Computed values

[r²SCAN] Ba3Bi2MgO9 (P-3m1): perceptual lightness L* = 46, CIELAB a* = 1, CIELAB yellow-blue coordinate b* = 2, metric chroma C*ab = 2
[r²SCAN] Fe3SiTi2 (P63/mmc, hexagonal): enthalpy of formation = -0.49 eV per atom [experiment: Fe3SiTi2 (alloy, P63/mmc): formation enthalpy -335.4 kJ/mol, or -0.5794 eV/atom (isoperibolic calorimetry)]